First-principles data

BaReF6 in R-3 by r2SCAN+rVV10 → calculated band gap 2.61 eV
PdNi2 in C2/m by PBEsol+SOC → calculated band gap 0.00 eV
trigonal CsKPoO3 in P-3m1 by DFT-HSE06 → calculated band gap 4.39 eV
NiAs-type IrSn in P63/mmc, at 6 GPa by DFT-PBEsol → calculated band gap 0.00 eV
monoclinic La3Al2TiO9 in C2/m by DFT-HSE06 → calculated band gap 1.25 eV
KBrCl2 in R-3m, +1.5% shear strain between [1-100] and [0001] by DFT-HSE06 → calculated band gap 3.78 eV
orthorhombic Ta5MoSi8 in Amm2 by PBEsol+DMFT → calculated band gap 0.00 eV
orthorhombic Zn2MnSnO6 in P222_1 by r2SCAN+U+rVV10 → calculated band gap 2.07 eV
orthorhombic YMg2Au in Cmcm by DFT-r2SCAN → calculated band gap 0.00 eV
BaSrAu3Al4As in Pmm2 by DFT-PBEsol → calculated band gap 0.00 eV
Sc4Ru3Ga in R-3m, (10-10) surface, 6.5 Å film by DFT-HSE06 → calculated band gap 0.00 eV
tetragonal NaGaSe2 in I4/mcm by DFT-HSE06 → calculated band gap 2.63 eV
rhombohedral Rb2TaNbO6 in R3m by DFT-HSE06 → calculated band gap 3.45 eV
orthorhombic SnBrI in Pnma, biaxial ε∥ = +1%, (001) plane by DD-PBE0 → calculated band gap 3.15 eV
monoclinic CaMg5O6 in C2/m by DFT-HSE06 → calculated band gap 6.15 eV
rhombohedral ThOsH6 in R-3m by DFT-HSE06 → calculated band gap 3.21 eV
tetragonal KSrSb in P4/nmm by DFT-r2SCAN → calculated band gap 1.69 eV
GdFe5P3 in Pnma by DFT-r2SCAN → calculated band gap 0.00 eV
orthorhombic Ti8CrGa2 in Immm by DFT-r2SCAN → calculated band gap 0.00 eV
YPdAs in Pnma by DFT-r2SCAN → calculated band gap 0.00 eV
monoclinic Zr3Pd4As4 in Pm by DFT-HSE06 → calculated band gap 0.00 eV
Ba2Sr3Al5Sn in P-6m2 by DFT-r2SCAN → calculated band gap 0.00 eV
rhombohedral Na4GaNp3S8 in R-3m by DFT-HSE06 → calculated band gap 0.00 eV
HfU3N4 in Pm-3m by DFT (LDA) → calculated band gap 0.00 eV
tetragonal SrIrCoSi2 in I-4m2 by optB88-vdW → calculated band gap 0.00 eV
trigonal BaFeAsO6 in P312, same cell size and shape as BaRuAsO6 by r2SCAN+rVV10 → calculated band gap 1.28 eV
tetragonal ordered AlP0.8As0.2 in I-4m2, under an applied pressure of 2 GPa by DD-RSH-CAM → calculated band gap 2.35 eV
cubic Ba2PdThO6 in Fm-3m by DFT-HSE06 → calculated band gap 3.55 eV
orthorhombic Rb2Al2Si3O10 in Fdd2 by DFT-r2SCAN → calculated band gap 5.46 eV
tetragonal CaAgGa6 in P4/mmm by DFT-r2SCAN → calculated band gap 0.00 eV
GeTeS in I-42d by r2SCAN+rVV10 → calculated band gap 0.80 eV
4H-SnS2, biaxial ε∥ = +3%, (0001) plane by DD-RSH-CAM → calculated band gap 2.06 eV [observed: unstrained SnS2 (4-layer polytype, P63mc): band gap 2.22 eV (optical absorption)]